Computed values

Mn₃OF₆ (#1)
functional: HSE
theoretical lowest direct bandgap: 1.52 eV

LiGaSb₄ (#22)
functional: HSE
theoretical lowest direct bandgap: 1.01 eV

K2PaF6 (P-62m)
functional: HSE
theoretical lowest direct bandgap: 3.14 eV

Hg₂InAlCl₄ (#8)
functional: HSE
theoretical lowest direct bandgap: 1.15 eV
theoretical E_gap with SO coupling: 0.82 eV
theoretical direct gap Eg,dir with spin-orbit coupling included: 0.94 eV

Bi₁₄O₁₆(SO₂)(SO₄)₄ (#5)
functional: HSE
theoretical lowest direct bandgap: 1.96 eV

Eu6Mg7H26 (C2/m)
functional: HSE
theoretical lowest direct bandgap: 2.08 eV

Rb₂RhTe₃O₁₂ (#166)
functional: HSE
theoretical lowest direct bandgap: 1.83 eV

AgCuHgGeTe₄ (#82)
functional: HSE
theoretical lowest direct bandgap: 0.49 eV

smirnite (Bi₂O₂(TeO₃))
functional: GW (G0W0@r2SCAN)
theoretical lowest direct bandgap: 3.60 eV
quasiparticle weight at the valence band maximum: 0.77
quasiparticle weight at the conduction band minimum: 0.81
theoretical E_gap with SO coupling: 3.53 eV
theoretical direct gap Eg,dir with spin-orbit coupling included: 3.53 eV
experiment: band gap 3.21 eV

MgB2O4 (Pbcn)
functional: HSE
theoretical lowest direct bandgap: 7.34 eV

BaBPO₅ (#152)
functional: HSE
theoretical lowest direct bandgap: 7.53 eV
theoretical E_gap with SO coupling: 7.53 eV

CsScSe₂ (#166)
functional: HSE
theoretical lowest direct bandgap: 2.93 eV
theoretical E_gap with SO coupling: 2.00 eV
theoretical direct gap Eg,dir with spin-orbit coupling included: 2.77 eV